Simulation summary

Y$_{4}$CuIn [P2$_{1}$/m, No. 11] / DFT-r2SCAN / energy above hull (E$_{hull}$): 53 meV per atom / cohesive energy (E$_{coh}$): 4.08 eV/atom / D(E$_{F}$): 0.66 per eV per atom / bare electronic specific heat coefficient γ: 9.36 mJ/(mol K²) / theoretical density: 5.47 g/cm^3
NaCl-type chromium monocarbide (CrC), -1.6% equibiaxial strain in (110) / PBEsol+DMFT / γ$_{el}$: 9.584 mJ/(mol K²)
RbB6 [Pm-3m] / r2SCAN, harmonic / upper bound over lower bound of the lowest forbidden phonon frequency range (DFT-r2SCAN, 1 if there is none): 1.44 / DFT-r2SCAN zero point energy: 100.7 meV per atom / entropy of lattice vibrations at 298 K at the r2SCAN level: 81.2 J/(mol K)
VCo$_{2}$Zn [P4/mmm, No. 123] / PBEsol+DMFT / γ$_{el}$: 14.324 mJ/(mol K²)
Ag$_{3}$Sn co-doped with Ni (4 of 18 Ag sites) and Sb (1 of 6 Sn sites) / DFT-r2SCAN (remark: it fails the test of stability) / volume change on formation from the elements: -7.57 % / enthalpy of formation: 0.0142 eV/atom / energy with respect to the most stable combination of other phases: 0.11 eV/atom
W$_{9}$Tc$_{11}$Zn$_{3}$Si$_{37}$ [P4mm, No. 99] / r2SCAN, harmonic, at constant volume / harmonic phonon specific heat C$_{ph}$ at 298 K using the r2SCAN functional: 1284 J/(mol K)
Sc(NH$_{3}$)Cl$_{3}$ [P$\bar{1}$, No. 2] / r2SCAN+rVV10 / C$_{V}$,m at 50 K: 39.2 J/(mol K) / C$_{V}$,m at 100 K: 79.2 J/(mol K) / C$_{V}$,m at 200 K: 116.0 J/(mol K) / C$_{V}$,m at 298 K: 132.0 J/(mol K) / C$_{V}$,m at 600 K: 153.6 J/(mol K) / C$_{V}$,m at 1000 K: 168.8 J/(mol K)
Li$_{2}$Si$_{2}$O$_{5}$ (LS2) [Ccc2, No. 37] / DFT-r2SCAN / 50 K vibrational entropy: 5.4 J/(mol K) / 100 K vibrational entropy: 22.5 J/(mol K) / 200 K vibrational entropy: 71.1 J/(mol K) / 298 K vibrational entropy: 119.7 J/(mol K) / 600 K vibrational entropy: 238.5 J/(mol K) / 1000 K vibrational entropy: 342.0 J/(mol K) [observed: standard entropy 122.1 J/(mol K) (powder, 298.15 K, adiabatic calorimetry)]
Sr$_{3}$Rh$_{7}$Cu$_{2}$ [R$\bar{3}$m, No. 166] / PBEsol+DMFT / γ$_{el}$: 37.13 mJ/(mol K²)
Sr2Zn15Al2 [R-3m] / DFT-r2SCAN / energy above hull (E$_{hull}$): 43 meV per atom / cohesive energy (E$_{coh}$): 1.93 eV/atom / D(E$_{F}$): 0.18 per eV per atom / bare electronic specific heat coefficient γ: 8.2 mJ/(mol K²) / theoretical density: 6.36 g/cm^3
amorphous Co74B14Si7Ti5 / DFT-r2SCAN (remark: a learned potential made the glass) / phonon contribution to the entropy at room temperature: 3.12 k_B per atom / vibrational zero-point energy: 46.4 meV per atom
Nd$_{5}$Co$_{19}$B$_{6}$ [P6/mmm, No. 191] / DFT-r2SCAN / energy above hull (E$_{hull}$): 72 meV per atom / D(E$_{F}$): 0.53 per eV per atom / bare electronic specific heat coefficient γ: 37.2 mJ/(mol K²) / theoretical density: 8.47 g/cm^3 / net moment of the non-4f electrons: 18.89 μB per formula unit
Hf$_{2}$S$_{3}$ [R$\bar{3}$, No. 148] / DFT-r2SCAN / energy above hull (E$_{hull}$): 43 meV per atom / cohesive energy (E$_{coh}$): 6.04 eV/atom / D(E$_{F}$): 0.34 per eV per atom / bare electronic specific heat coefficient γ: 3.95 mJ/(mol K²) / theoretical density: 7.42 g/cm^3 / formation energy with SOC: -1.718 eV/atom
Ti7Nb3Ga3Sb3 [P-62m] / DFT-r2SCAN / energy above hull (E$_{hull}$): 77 meV per atom / cohesive energy (E$_{coh}$): 4.75 eV/atom / D(E$_{F}$): 0.61 per eV per atom / bare electronic specific heat coefficient γ: 23.0 mJ/(mol K²) / theoretical density: 7.00 g/cm^3 / formation energy with SOC: -0.484 eV/atom
AuSn$_{4}$ with zinc occupying 3 out of 16 tin sites / DFT-r2SCAN (remark: it fails the test of stability) / volume change on formation from the elements: 3.50 % / enthalpy of formation: -0.0642 eV/atom / energy with respect to the most stable combination of other phases: 0.049 eV/atom
La$_{3}$NS$_{3}$ [Pnma, No. 62] / DFT-r2SCAN / C$_{V}$,m at 50 K: 46.9 J/(mol K) / C$_{V}$,m at 100 K: 101.5 J/(mol K) / C$_{V}$,m at 200 K: 145.6 J/(mol K) / C$_{V}$,m at 298 K: 159.6 J/(mol K) / C$_{V}$,m at 600 K: 170.8 J/(mol K) / C$_{V}$,m at 1000 K: 172.9 J/(mol K)